orthorhombic silver indium sulfide by GGA-PBE -> theoretical least direct gap 0.46 eV [lab value: band gap = 1.98 eV (300 K, polarized electroreflectance)]
BiI₂Cl [#12] by HSE -> theoretical least direct gap 2.56 eV
elpasolite cesium silver indium chloride by GGA-PBE -> theoretical least direct gap 1.03 eV
KFeSe2 [C2/c] by r²SCAN -> theoretical least direct gap 1.25 eV
LiPO2F2 [C2/m] by HSE -> theoretical least direct gap 7.65 eV
potassium tricyanomethanide (KC₄N₃) [#167] by HSE -> theoretical least direct gap 5.09 eV
GdCu₂I₅ [#87] by r²SCAN -> theoretical least direct gap 1.24 eV
CuSiPS [R3m] by HSE -> theoretical least direct gap 1.76 eV